Task: estimate the r2SCAN+rVV10 result for ordered K0.5Li0.5CuCl2 in I222, #23.
Answer: main component V_zz of the EFG tensor at K 0.73 ×10²¹ V/m², asymmetry parameter of the electric field gradient at K 0.63, unsigned quadrupole coupling constant (QCC) of K 1.06 MHz, highest NQR transition frequency for K 0.563 MHz, main component V_zz of the EFG tensor at Li -0.025 ×10²¹ V/m² and asymmetry parameter of the electric field gradient at Li 0.51

Task: estimate the r2SCAN+rVV10 result for the I4/mcm Ba3TiS5(001)/Pm-3m SrZrO3(100) interface.
Answer: work of separation per unit area 0.988 J m-2, minimum distance across the interface d_min 2.44 angstrom and interface dipole potential step ΔV 1.87 eV

Task: estimate the r2SCAN result for PrCu2Sn2 in P4/nmm, #129.
Answer: imaginary part of the interband dielectric function at 3 eV 14 and imaginary part of the interband dielectric function at 5 eV 8.0

Q: What does r2SCAN+rVV10 give for a (01-1)-oriented C14H6K2O18Tb2 surface in P-1, #2 (H (out of HO) termination above a half-occupied layer of H, K, O, O (out of HO) and H) (remark: 4f levels left out)?
A: The occupied surface-state energy referenced to the valence band top is 0.21 eV and the mean in-plane tensile surface stress is 0.3 N/m.

Q: What does HSE06 give for Sb at the Si position (SbSi) in amorphous Hf16.67Si16.67O66.67 (at.%) (mean of the individual site values) (remark: this method missed its lab check; a learned potential made the glass)?
A: The vertical trap level above the valence band edge for q = -1 → 0 is 0.75 eV and the vertical charge transition level below the CBM, charge -1 to 0 is 5.19 eV.

Task: estimate the r2SCAN result for CoRuRh2 in Pmmm.
Answer: Co 3d projected DOS at the Fermi level (states/eV per Co atom) 1.14, Ru 4d projected DOS at the Fermi level (states/eV per Ru atom) 1.19 and Rh 4d projected DOS at the Fermi level (states/eV per Rh atom) 0.70

Task: estimate the r2SCAN+rVV10 result for Pr7C3I10 in P-1, #2.
Answer: Fermi-level density of states g(E_F) in the presence of SOC 0.21 per eV per atom

Q: What does PBEsol give for a neutral Cu-site vacancy (VCu) in Sr3Rh7Cu2 in C2/m, #12 (36-atom supercell)?
A: The electronic DOS in a window of about ±0.4 eV centered on the Fermi energy is 1.190 states/eV per atom.

Task: estimate the r2SCAN result for YVNi2Sn2 in Pmn2_1, #31.
Answer: average atomic basin volume of yttrium from Bader analysis 15.4 Å^3, average atomic basin volume of vanadium from Bader analysis 12.3 Å^3, average atomic basin volume of nickel from Bader analysis 17.4 Å^3 and average atomic basin volume of tin from Bader analysis 25.2 Å^3

Task: estimate the PBEsol result for calcite-type MgCO3 (15 GPa).
Answer: elastic stiffness constant C33 219.4 GPa, elastic stiffness constant C44 82.32 GPa, ν_VRH 0.292, polycrystalline P-wave velocity 9.429 km s⁻¹, transverse wave speed c_T in a polycrystalline solid 5.110 km s⁻¹ and Debye temperature from elastic constants 836.9 K
Measurements on MgCO3 (R-3c) at ambient pressure find a C44 of 54.8 GPa (ultrasonic) and a Debye temperature of 746.8 K (single crystal, 298 K, from elastic constants, Hill average from single-crystal elastic constants, ultrasonic pulse). Measurements on MgCO3 (calcite type, R-3c) at ambient pressure find a transverse speed of sound of 4.751 km/s (298 K, Hill average from measured single-crystal stiffnesses, ultrasonic pulse). Measurements on MgCO3 (magnesite, R-3c) at ambient pressure find a C33 of 156 GPa, a Poisson's ratio of 0.247 and a longitudinal speed of sound of 8.2 km/s.

Task: estimate the r2SCAN+rVV10 result for Fr2LiLuCl6 in Fm-3m.
Answer: highest NQR transition frequency for Cl 5.43 MHz

Task: estimate the r2SCAN result for a (210)-oriented Sc2SbS surface in Pnma, #62.
Answer: work function Φ 3.5 eV